First-principles data

We ran BLYP on NiAs-type NiS (remark: without LO-TO splitting) and found that its highest-frequency Γ mode without LO–TO splitting is 267 cm^-1. Experiment gives NiS (R3m) a highest zone-centre phonon of 370 cm⁻¹ (Raman).
When PuScKCl6 in P-31c, No. 163 is calculated with r2SCAN+U, the energy above the hull (EAH) is 18 meV/atom and the ρ_calc is 3.20 g/cm3.